DFT results

Within r2SCAN meta-GGA, Ag2VO2(PO4) (C2/m) (remark: has imaginary modes) is found to have a most negative phonon frequency of -10 1/cm, a maximum phonon frequency of 1087 1/cm and a maximum longitudinal phonon frequency at the Gamma point of 1080 1/cm.
SrNi2Al9 (P6/mmm) was studied in r2SCAN meta-GGA, where its V/N equals 17 Å^3/atom.
CuHfSnS3 (Pmma) was studied in r2SCAN+rVV10, where its bare Drude plasma energy equals 3.02 eV, its smallest principal Drude plasma energy ħω_p equals 1.00 eV, its lowest plasmon energy equals 19.15 eV, its interband absorption onset energy equals 0.73 eV, its percentage of solar radiation absorbed by an opaque slab equals 61 % and its daylight transmission at 10 nm thickness equals 50 %.
C2H2F3KO4S (P21/c, No. 14) was studied in r2SCAN+rVV10, where its oxygen 2p occupation number per atom equals 4.8, its O 2p-band center vs. VBM (occupied states) equals -2.65 eV, its sulfur 3p occupation number per atom equals 1.3, its S 3p-band center vs. VBM (occupied states) equals -5.71 eV, its fluorine 2p occupation number per atom equals 5.3 and its F 2p-band center vs. VBM (occupied states) equals -5.07 eV.
The Vac_Se defect in HgCdSeS (R3m, No. 160) (optimal growth conditions for forming the defect) was studied in r2SCAN+rVV10 with HSE06 band edges (remark: further charges may be stable), where its defect formation energy of the +2 charge state for E_F at the valence band edge equals 0.23 eV and its defect formation energy of the 0 charge state for E_F at the valence band edge equals 0.99 eV.
Mn4Pt3Al4 (P4/mmm, No. 123) was studied in r2SCAN meta-GGA, where its theoretical band gap E_g equals 0.0 eV.
a (10-17)-oriented TeSe2 surface (R-3m, No. 166) (Se-terminated, with Te beneath) was studied in r2SCAN+rVV10, where its vertical relaxation of surface selenium (negative towards the centre of the slab) equals -0.07 Å.
Within r2SCAN+rVV10, SnS (P63mc, No. 186) is found to have a V/N of 27 Å^3/atom. Experimentally, SnS (Pnma) has a volume of 24.31 Å³/atom (diffraction).
Within r2SCAN meta-GGA, RbVO(P2O7) (P21/c, No. 14) is found to have a zz component of the Rb electric-field-gradient tensor in its principal axis system of 3.35 ×10²¹ V/m², a Rb quadrupolar asymmetry parameter η_Q of 0.69, an abs(C_Q) for Rb of 10.8 MHz, a maximum rubidium nuclear quadrupole resonance (NQR) frequency of 5.82 MHz, a zz component of the V electric-field-gradient tensor in its principal axis system of -3.38 ×10²¹ V/m² and a V quadrupolar asymmetry parameter η_Q of 0.47.
FeRh5Cu2 (I4/mmm, No. 139) was studied in r2SCAN meta-GGA, where its bulk modulus K equals 225 GPa.
SrCu4Ga2 (I4/mcm, No. 140) was studied in r2SCAN meta-GGA, where its average Bader volume of Sr equals 18.5 Å³, its average Bader volume of Cu equals 14.8 Å³ and its average Bader volume of Ga equals 17.8 Å³.
ZnGeAsP (R3m) was studied in HSE06+SOC, where its n_i at room temperature equals 1.7e+18 cm^-3, its n_i at 600 K equals 7.1e+18 cm^-3 and its n_i at 900 K equals 1.7e+19 cm^-3.
Within r2SCAN meta-GGA, amorphous zirconium-nitrogen (65 at.% Zr and 35 at.% N) (remark: a learned potential made the glass; some cells are partly ordered; this method failed its lab check) is found to have a κ_total(100 K) of 1.37 W m-1 K-1, a κ_total(150 K) of 1.93 W m-1 K-1, a κ_total(200 K) of 2.43 W m-1 K-1, a κ_total(250 K) of 2.92 W m-1 K-1, a κ_total(400 K) of 4.37 W m-1 K-1 and a κ_total(500 K) of 5.37 W m-1 K-1.
LuMoO4Cl (P-1, No. 2) (biaxially strained by +2% in the (001) plane) was studied in DSH+SOC, where its theoretical minimum direct band gap equals 5.544 eV.
Within HSE06 hybrid DFT, CsNa2Cl3 (P-3m1, No. 164) is found to have a V/N of 28 Å^3/atom.
Within r2SCAN+rVV10 shifted to the HSE06 gap, C9H14Br5Cu2N (P-1) is found to have a theoretical absorption onset relative to the band gap of 0.02 eV, a direct absorption onset at α = 10 μm⁻¹ of 1.99 eV and an ideal solar cell efficiency η (thickness L = 0.5 μm, direct absorption) of 20.8 %.
Sr2Pt4GeSi3 (P-4m2, No. 115) was studied in r2SCAN meta-GGA, where its abs(C_Q) for Ge equals 40.6 MHz and its maximum germanium nuclear quadrupole resonance (NQR) frequency equals 6.77 MHz.
Within r2SCAN+rVV10, Cs3Rb2NaBr6 (C2/m, No. 12) is found to have an energy above hull (E_hull) of 49 meV/atom, a cohesive energy E_c of 3.11 eV per atom and a mass density of 3.65 g cm⁻³.
Ag2Mg3Br8 (C2/m, No. 12) was studied in r2SCAN+rVV10, where its m_h* along b equals 0.97 m_e, its hole mass 2° off the c-axis equals 3.9 m_e and its valence-band hole effective mass at an angle of 2° to the reciprocal axis a* equals 12 m_e.
Within r2SCAN meta-GGA, Mg3Ag4Ga2 (C2/m, No. 12) is found to have an electronic DOS at the Fermi energy of 0.23 per eV per atom.
Within rVV10, NbWSSe3 (P3m1, No. 156) is found to have a lowest optical phonon frequency at Γ (imaginary shown as negative) of 20.49 1/cm.
Within r2SCAN meta-GGA, Ca2PtSi2 (C2/m, No. 12) is found to have an electronic DOS at the Fermi energy of 0.39 per eV per atom.
Within r2SCAN meta-GGA, Er2O2Se (P-3m1, No. 164) is found to have an average partial charge on erbium by Bader partitioning of 2.09 e, an average partial charge on oxygen by Bader partitioning of -1.42 e and an average partial charge on selenium by Bader partitioning of -1.34 e.
Within GFN1-xTB (tight binding), 4H-Ag (biaxially strained by +2% in the (0001) plane) is found to have an E_strain of 5.242 meV/atom and an average in-plane stress (tensile positive) of 2.225 GPa.
Within DFT (PBEsol), AuCd2AlS4 (I-42m, No. 121) is found to have a directional harmonic mean hole mass ⟨1/m_h*⟩⁻¹ of 0.431 m_e.
Ag4Te2SeS5 (Amm2, No. 38) was studied in r2SCAN+rVV10, where its zz component of the Te electric-field-gradient tensor in its principal axis system equals -38.8 ×10²¹ V/m², its Te quadrupolar asymmetry parameter η_Q equals 0.74, its zz component of the Se electric-field-gradient tensor in its principal axis system equals 18.8 ×10²¹ V/m² and its Se quadrupolar asymmetry parameter η_Q equals 0.24.
Within HSE06 hybrid DFT, La2OSeF2 (R-3m, No. 166) (under 8 GPa pressure) is found to have a theoretical band gap E_g of 4.0 eV.
Within r2SCAN+rVV10, ordered Ga0.5Al0.5Cl2 (Pnna, No. 52) is found to have an average Bader volume of Ga of 23.3 Å³, an average Bader volume of Al of 4.5 Å³ and an average Bader volume of Cl of 32.1 Å³.
Within r2SCAN+rVV10, YBiOSe2 (P4/nmm, No. 129) is found to have an elastic constant C11 of 143 GPa, an elastic constant C12 of 57.0 GPa, an elastic constant C13 of 36.6 GPa, an elastic constant C33 of 80.7 GPa, an elastic constant C44 of 8.5 GPa and an elastic constant C66 of 77.4 GPa.
TiNb2Mo6 (P-1, No. 2) was studied in r2SCAN meta-GGA, where its imaginary part of the interband dielectric function at 0.5 eV equals 87, its imaginary part of the interband dielectric function at 0.75 eV equals 59, its imaginary part of the interband dielectric function at 1 eV equals 50, its imaginary part of the interband dielectric function at 1.25 eV equals 41, its imaginary part of the interband dielectric function at 1.5 eV equals 34 and its imaginary part of the interband dielectric function at 2 eV equals 27.
Within r2SCAN meta-GGA, K2Pb(SO4)2 (R-3m) is found to have a specific heat capacity at constant volume c_V (T = 298 K) of 0.477 J/(g K).
Within r2SCAN+rVV10, PdTe2 (Pnnm, No. 58) is found to have an average partial charge on palladium by Bader partitioning of -0.15 e and an average partial charge on tellurium by Bader partitioning of 0.08 e.